Calculated properties

| crystal | space group | method | remark | atomic volume [Å³/atom] | experimental value |
|---|---|---|---|---|---|
| Cd5Se4Te | I4/m | SevenNet-l3i5 (machine-learned potential) | - | 25 | - |
| Hf2Ag5F13 | C2/m | r²SCAN+rVV10 | - | 14 | - |
| Al3Sc7 | Immm | GGA-PBEsol | - | 21 | - |
| Tl4SiS4 | Cc | r²SCAN+rVV10 | - | 27 | - |
| CoLa4Te | C2/c | r²SCAN | - | 32 | - |
| orthorhombic silicon(IV) sulfide | - | PET-OMAD-S+D3(BJ) (machine-learned potential) | doubtful: it relaxed to a cell whose proportions differ from the given one's by over 8% | 22 | volume 24.65 Å³/atom (diffraction) |
| TeAsBr | P21/m | PET-OMat-S+D3(BJ) (machine-learned potential) | - | 29 | - |
| ZnMg2S3 | Cc | HSEsol | - | 21 | - |